DFT results

| crystal | space group | case | expt. | theory | remark | result |
|---|---|---|---|---|---|---|
| YGaGe (yttrium gallium germanide) | Cc, no. 9 | - | - | r2SCAN | - | volume-normalized absorption cross section of a small nanosphere in water (400–700 nm) 13 μm²/μm³; volume-normalized absorption cross section of a small nanosphere in water (700–1350 nm) 4.6 μm²/μm³ |
| Ba₆Bi₃O₂ (barium bismuth oxide) | I4/mmm, no. 139 | - | - | r2SCAN+rVV10 | metallic, and in good metals electrons carry most of the heat | B/G 2.49; longitudinal sound velocity 2.93 km/s; vt 1.50 km/s; mean sound speed 1.68 km/s; Debye characteristic temperature 151 K; minimum lattice thermal conductivity κ_min 0.30 W/(m·K) |
| Ba₃Al₂ThO₈ (barium aluminum thorium oxide) | P3̄m1, no. 164 | - | - | r2SCAN | - | calculated bandgap 4.56 eV |
| Hf₅TiFe₄Ni₂ intermetallic | I4/mmm, no. 139 | - | - | AM05 | doubtful: it includes the strain energy of another functional's geometry | enthalpy of mixing ΔH_mix from the P4/mmm end members Hf₃Fe₂Ni and Ti₃Fe₂Ni 7.377 meV/atom |
| CsPrS2 | P63/mmc | - | - | r2SCAN+rVV10 and r2SCAN | - | Froehlich coupling parameter of the electron polaron 2.03; polaron binding energy for electrons 68 meV; polaron-renormalized electron effective mass 0.82 m₀; averaged LO-phonon energy ELO 33 meV |
| C₁₅H₁₃BrCl₂N₂O₃ | P1̄, no. 2 | - | - | HSE06 | - | calculated smallest direct gap 3.74 eV; calculated SOC-corrected band gap 3.74 eV |
| maricite sodium iron(II) phosphate | - | - | - | r2SCAN+U | - | sodium electric field gradient (Vzz) 1.54 ×10²¹ V/m²; Na quadrupolar asymmetry parameter ηQ 0.37; magnitude of the Na quadrupole coupling constant 3.88 MHz; Na NQR frequency ν_NQR (highest line) 1.98 MHz; iron electric field gradient (Vzz) 17.4 ×10²¹ V/m²; Fe quadrupolar asymmetry parameter ηQ 0.51 |
| NaTcO₅As(011) slab | Pnma, no. 62 | - | - | r2SCAN | may be polar | E_surf 0.61 J/m^2 |
| Hf₃Co₂Ni₂Si₅ (hafnium cobalt nickel silicide) | Pmm2, no. 25 | - | - | r2SCAN | - | longest Si–neighbour distance in the first coordination sphere 3.112 Å |
| ZrHfCTe | P3̄m1, no. 164 | - | - | r2SCAN | - | hafnium 5d density of states at the Fermi energy per eV per hafnium atom 0.29; zirconium 4d density of states at the Fermi energy per eV per zirconium atom 0.37; carbon 2p density of states at the Fermi energy per eV per carbon atom 0.039; tellurium 5s density of states at the Fermi energy per eV per tellurium atom 0.006; tellurium 5p density of states at the Fermi energy per eV per tellurium atom 0.045 |
| CrMoTe4 | P1 | - | - | r2SCAN+rVV10 | - | chromium 3d density of states at the Fermi energy per eV per chromium atom 0.24; molybdenum 4d density of states at the Fermi energy per eV per molybdenum atom 0.66; tellurium 5s density of states at the Fermi energy per eV per tellurium atom 0.010; tellurium 5p density of states at the Fermi energy per eV per tellurium atom 0.29 |
| NdYS₃ (neodymium yttrium sulfide) | Pnma, no. 62 | - | - | r2SCAN | - | electron m* (∥ b) 0.38 m₀; me* along c 0.40 m₀; electron effective mass along the a axis 0.44 m₀ |
| Ag2Ga2Te3Se | C2 | (11-1) surface, ending in GaTe over AgTe, from the bulk band edges | - | HSE06 | - | surface ionization potential (IP) 5.53 eV |
| W2Be17 | R-3m | - | - | r2SCAN | - | calculated bandgap 0.00 eV |
| Hf₄NbPd₃ intermetallic | P4/mmm, no. 123 | - | - | r2SCAN | - | lightness (L*) 80; CIELAB red-green coordinate a* -1; b* (CIELAB color) 14; chroma in the CIE L*a*b* colour space 14 |
| Sc₂GaN₃ (scandium gallium nitride) | Pmmm, no. 47 | - | - | PET-OMat-S (machine-learned potential) | - | volume per atom 11.1 Å³/atom |
| CsNaB₂F₈ | R3̄, no. 148 | - | - | r2SCAN | - | effective mass of electrons in the (001) plane 0.61 m₀; me* along c 0.58 m₀ |
| diarsenic trioxide | C2, no. 5 | - | - | r2SCAN+rVV10 shifted to the HSE06 gap | - | photon energy at which the direct absorption coefficient reaches 1 μm⁻¹ 5.02 eV; calculated onset–gap separation (E_onset − E_gap) 0.50 eV; photon energy at which the direct absorption coefficient reaches 10 μm⁻¹ 5.11 eV; direct-transition absorption coefficient α(589 nm) 0.00 per μm; theoretical maximum power conversion efficiency of a 0.5 μm thick solar cell from direct absorption 0.0 % |
| Sr3Cr2O8 | R-3m | +1.5% uniaxial strain along [0001] | - | LDA | - | electronic density of states near the Fermi level (within about 0.4 eV) 0.393 states/eV per atom; spin polarisation in the vicinity of the Fermi level 92.12 %; maximum local spin moment 0.828 Bohr magnetons |
| SrMg8Zn4 | I4/mmm | - | - | r2SCAN | - | magnetic moment per atom 0.00 μB/atom |
| Ni₆TiSi₄ (nickel titanium silicide) | P6̄m2, no. 187 | - | - | r2SCAN | - | D_calc 6.595 g/cm3; nearest-neighbor distance averaged over all atoms 2.280 Å; a-axis length 6.529 Å; lattice parameter c 3.495 Å; average nearest-neighbor distance around Si (CN = 6) 2.298 Å |
| C₆H₁₀Cl₂N₄ | P2₁/c, no. 14 | - | - | r2SCAN+rVV10 shifted to the HSE06 gap | - | refractive index na at 589 nm 1.86; refractive index along c* at a wavelength of 589 nm 1.93; index of refraction for b-polarized light (589 nm) 2.94 |
| SrIr | P63/mmc | - | - | r2SCAN+rVV10 | - | intraband plasma frequency 3.17 eV; square root of the mean-square Fermi velocity 4.16 ×10⁵ m/s; ρ0 × λ 22.0 ×10⁻¹⁶ Ω m²; minimum unscreened plasma frequency 0.99 eV; largest principal plasma frequency 3.82 eV; electrical resistivity times electron mean free path (ρ·λ) for transport along the best axis 15.2 ×10⁻¹⁶ Ω m² |
| ScZrIr intermetallic | Pnma, no. 62 | - | - | r2SCAN | - | distance between the nearest zirconium and iridium atoms 2.65 Å; distance between the nearest scandium and iridium atoms 2.66 Å |
| Al₃CuIr₂ZrHf₂ | Amm2, no. 38 | - | - | r2SCAN | - | DOS at the Fermi level 0.26 per eV per atom |
| indium(II) selenide | Pnnm, no. 58 | - | - | r2SCAN+rVV10 | - | mean phonon frequency ⟨ω⟩ for In atoms 110 cm-1; mean phonon frequency ⟨ω⟩ for Se atoms 141 cm-1 |
| SrYSe₂ (strontium yttrium selenide) | R3̄m, no. 166 | - | - | r2SCAN+rVV10 | - | interband part of Im ε(ω) at a photon energy of 3 eV 0.76; interband part of Im ε(ω) at a photon energy of 5 eV 5.1 |
| Sr₅Ge₃ (strontium germanide) | I4/mcm, no. 140 | - | - | HSE06 with spin–orbit coupling | - | Seebeck coefficient α at room temperature without doping 37 μV/K; Seebeck coefficient α at 600 K without doping 11 μV/K; Seebeck coefficient α at 900 K without doping -17 μV/K |
| wurtzite gallium monophosphide | P6₃mc, no. 186 | -1.5% biaxial strain in the (10-10) plane | unstrained GaP (F-43m): volume 20.24 Å³/atom (diffraction) | PET-OMat-S (machine-learned potential) | - | volume per atom 20.5 Å³/atom |
| In4S3Se3 | Pm | sheet, 2 layers | - | HSE06+D3(BJ) | doubtful | surface ionization potential (IP) 4.31 eV |
| CuSi₂P₃ | Imm2, no. 44 | - | - | r2SCAN | - | volume-normalized absorption cross section of a small nanosphere in water (400–700 nm) 2.9 μm²/μm³; volume-normalized absorption cross section of a small nanosphere in water (700–1350 nm) 0.45 μm²/μm³ |
| Ga₃O₇P | R3m, no. 160 | Mg(Ga) defect | - | r2SCAN with HSE06 band edges | further charges may be stable | emission linewidth at room temperature for electron capture by the 0 charge state 0.75 eV |